DFT results

With rVV10, we obtain for C₁₄H₁₄N₄O₄ (space group P-1, triclinic) (under 2 GPa) (remark: doubtful) a conduction-band effective mass of 2.57 m₀. Calculations on a missing N atom (VN) in Ba4 Mg1 N6 Si2 (space group Fddd, orthorhombic) (32h site at (0.09, 0.37, 0.44)) with HSE (remark: further charges may be stable) yield a (3+/2+) charge transition level above the VBM of 0.33 eV, a (3+/2+) charge transition level below the CBM of 2.23 eV, a (2+/1+) charge transition level above the VBM of 0.83 eV and a (2+/1+) charge transition level below the CBM of 1.72 eV. Calculations on Cu3 Ni1 (space group P6₃/mmc, hexagonal) with r²SCAN yield a cell volume per atom of 11.2 Å³ per atom. With r²SCAN, we obtain for Be4 Na10 O17 Si4 (space group P-43m, cubic) a largest electro-optic tensor element r_ij of 0.45 pm/V, a largest product of the cubed refractive index and the Pockels coefficient of 1.71 pm/V, a largest n³r divided by the dielectric constant along the field of 0.22 pm/V and an optical refractive index of 1.565. Calculations on Pd2 Si1 (space group P6₃/mmc, hexagonal) with PET-OMAD-S (machine-learned potential) yield a cell volume per atom of 13.9 Å³ per atom. Experimentally, Pd2 Si1 (P-62m) has a volume of 13.94 Å³/atom (diffraction). With HSE, we obtain for Cr1 H5 K2 (space group P4/mmm, tetragonal) a calculated E_g (direct) of 4.15 eV. Calculations on VNiSb (space group P4/nmm) with r²SCAN (remark: The state that began with all its spins parallel has moments of quite other sizes, and lies 131 meV per spin above this order in r2SCAN, which is far less than in the model. So its spins don't follow the model, and none of these values can be relied on) yield an antiferromagnetic transition temperature of 868 K, a magnetic ordering temperature in the mean-field approximation of 1310 K, a Curie-Weiss temperature θ_CW of -1180 K, a magnon energy bandwidth of 470 meV, a max. magnon speed of 140 km s⁻¹ and a spin-wave velocity along the slowest direction of 71 km s⁻¹. With rVV10, we obtain for F8 In2 Ta1 (space group C2/m, monoclinic) a lowest optical-branch frequency at the BZ center (negative for an imaginary mode) of -128.9 cm-1.